Calculated properties

HoAgPb [P63mc] by r²SCAN + spin-orbit coupling (remark: The undoped crystal's own electrons and holes change the coefficient by 10 μV/K or more up to 10²⁰ per cm³ at 300 K, up to 10²¹ at 600 K and up to 10²¹ at 900 K, and the second set's often at heavier doping and lower temperature too. Those values, of which some even have their sign reversed, hang on the overlap, and on giving electrons and holes the same relaxation time. r2SCAN can close a real gap) => undoped conductivity over relaxation time (300 K) 67 ×10¹⁸ per Ω m s, undoped conductivity over relaxation time (600 K) 67 ×10¹⁸ per Ω m s, undoped conductivity over relaxation time (900 K) 68 ×10¹⁸ per Ω m s
beta-strontium imide, sodium dopant on a strontium site, under the most favorable growth conditions for the defect by r²SCAN with HSE06 band edges (remark: further charges may be stable) => formation energy with Fermi level at valence band top (charge +1) 1.88 eV, formation energy with Fermi level at valence band top (charge -1) 2.53 eV
CdSnI4 [R-3m, rhombohedral] by HSE06+D3 => calculated least direct gap 2.49 eV, calculated band gap with spin-orbit coupling 2.05 eV, density 5.64 g/cm³, energy above competing phases 10 meV/atom
Zr2NiSi2 [Immm, orthorhombic] by BEEF-vdW => volume 16.1 Å³ per atom
Ti5Si2Bi2 [Cmce, orthorhombic] by r²SCAN => plasma frequency 1.76 eV, rms Fermi velocity 1.66 ×10⁵ m/s, resistivity times mean free path 29.8 ×10⁻¹⁶ Ω m², lowest plasma frequency 1.59 eV, highest plasma frequency 1.93 eV, resistivity times mean free path along best axis 27.2 ×10⁻¹⁶ Ω m²
CoNiGeSi [Pmn21, orthorhombic] by PET-OMat-S (machine-learned potential) => shear modulus (Hill average) 66.54 GPa, Young's modulus (Hill average) 175.5 GPa, Poisson's ratio (Hill average) 0.319, longitudinal speed of sound in a polycrystal 5.914 km/s, transverse speed of sound in a polycrystal 3.052 km/s, elastic Debye temperature 436.2 K
CuAl2AsSe2 [I-4m2, tetragonal] by PBEsol (remark: doubtful) => static permittivity 11.0
Ba2HoTaO6 (barium holmium tantalate) [Fm-3m, cubic] by r²SCAN => bulk over shear modulus 1.69, longitudinal sound speed 5.93 km/s, transverse sound speed 3.41 km/s, mean sound speed 3.78 km/s, Debye temperature 456 K, minimum lattice thermal conductivity 1.2 W/(m K)
layered antiperovskite Li7O2Br3 [I4/mmm, tetragonal] by r²SCAN => field gradient Vzz (O) -0.30 ×10²¹ V/m², field gradient's asymmetry (O) 0.00, quadrupole coupling size (O) 0.187 MHz, highest NQR line (O) 0.056 MHz
MgPb2Se3 [P-3m1, trigonal], -1.2% biaxial strain parallel to (0001) by PET-OMat-S (machine-learned potential) => energy relative to the unstrained cell 1.755 meV/atom, mean in-plane stress, positive in tension -0.914 GPa
ZnNiAu2O6 [C2/c] by r²SCAN+U => energy of formation -0.57 eV per atom
NaAgPuSe3 [Cmcm] by r²SCAN+rVV10 => energy of formation -1.18 eV per atom
Sr3AlN3(1 0 -1) [P21/c, monoclinic], top layer 2 Sr, then SrAl, from the bulk band edges by r²SCAN => surface electron affinity -0.49 eV
U2SiO8·2H2O [Fddd, orthorhombic] by r²SCAN => energy above hull 4 meV/atom, cohesive energy 5.56 eV/atom, density 5.13 g/cm³, formation energy with spin-orbit coupling -2.435 eV/atom [experiment: density = 5.088 g/cm³ (soddyite, from X-ray cell), formation enthalpy = -4045 kJ/mol for U2SiH4O10 (at 298 K, by oxide melt solution calorimetry)]
HgZn2Te3 [Imm2, orthorhombic] by Stillinger-Weber (force field) => lowest optical phonon at the zone centre (negative if imaginary) 54.12 cm⁻¹
Ti2AsTe2 [R-3m, rhombohedral] by r²SCAN+rVV10 => net moment 0.00 μB per atom